| formula | space group | case | functional | remark | result | experiment |
|---|---|---|---|---|---|---|
| CrVMo2O6 | R-3 | - | r2SCAN+U | - | largest site-resolved magnetic moment 2.42 Bohr magnetons; μ_0M_s 0.00 T; energy change from FM to the most stable non-FM ordering -166 meV per magnetic atom | - |
| K5As2O4(N3)3 | P1 | - | r2SCAN+rVV10 | - | enthalpy of formation -0.8 eV/atom | - |
| ErTaO4 | P2/c | - | PBEsol, quasi-harmonic to first order | - | α_L (directional mean, 300 K, PBEsol) 8.3 ppm/K; DFT-PBEsol average linear TEC in the range 300–1000 K 9.5 ppm/K; average Grüneisen parameter at 300 K (PBEsol) 1.41 | - |
| AgPt | P4/mmm | - | PET-OMAD-S (machine-learned potential) | - | bulk modulus B_0 181 GPa | - |
| KYMgCl6 | P312 | - | r2SCAN | - | total magnetic moment per atom 0.0 μ_B/atom | - |
| Ba2Mn2As3F | Imm2 | - | r2SCAN | - | enthalpy of formation -1.6 eV/atom | - |
| CsRu2P2 | I4/mmm | - | PBE | - | total magnetic moment per atom 0.0 μ_B/atom | - |
| RbKS | Pnma | - | r2SCAN+rVV10 | - | volume 32 Å³/atom | - |
| BiAsSeTe2 | R3m | 2D sheet, 2L | PET-OMAD-S+D3(BJ) (machine-learned potential) | - | energy of cleavage 0.8 J/m² | - |
| AgCdInS3 | P1 | compare: mixture | LDA against the same mixture | - | LDA energy relative to the mixture of competing phases 11 meV/atom | - |
| SbBr3 | Pnma | - | r2SCAN+rVV10 | - | volume 33 Å³/atom | volume 34.31 Å³/atom (diffraction) |
| CsPdTe2 | C2/m | - | r2SCAN+rVV10 | - | volume 36 Å³/atom | - |
| CrSeCl | Pmmn | - | r2SCAN | or more | hole effective mass in the heaviest direction 50 m_e | - |
| CaTh2N2F4 | I4/mmm | - | r2SCAN | - | enthalpy of formation -3.5 eV/atom | - |
| ordered Hf0.5Ti0.5S2 | Pc | - | MACE-MPA-0 (machine-learned potential) | - | bulk modulus B_0 67 GPa | - |
| Ca4Al4Si4H3 | P3m1 | - | anisotropic Eliashberg theory in PBEsol | - | anisotropic Eliashberg T_c 0.9 K | - |
| scheelite SrWO4 | - | - | r2SCAN | - | density 6.33 g/cm3; E_hull (compound itself excluded from the hull) -122 meV/atom; cohesive energy 6.41 eV/atom | density 6.372 g/cm³ (tetragonal, X-ray) |
| Ca2Bi2TeCl5 | R-3m | - | HSE06 | - | theoretical bandgap energy 0.5 eV | - |
| NaSnTeI | P4/nmm | - | derived from G₀W₀@r2SCAN | - | theoretical G₀W₀ gap 0.83 eV | - |
| ordered Mg0.5Zn0.5O | P4/mmm | -3% biaxial strain parallel to (001) | PBEsol | - | low-frequency dielectric constant 19 | - |
| SrZnGe | P6_3/mmc | - | r2SCAN+rVV10 | - | enthalpy of formation -0.6 eV/atom | - |
| CoBrCl | Pmn2_1 | - | r2SCAN | - | density 4.43 g/cm3; E_hull (compound itself excluded from the hull) 66 meV/atom; cohesive energy 3.22 eV/atom | - |
| Fe4Ni | Fmmm | (010) surface, 3.9 Å film | EAM (force field) | - | surface formation energy 1.6 J/m² | - |
| CaMg2Sb2 | P-3m1 | -0.5% biaxial strain parallel to (0001) | HSE06 | - | theoretical bandgap energy 1.4 eV | - |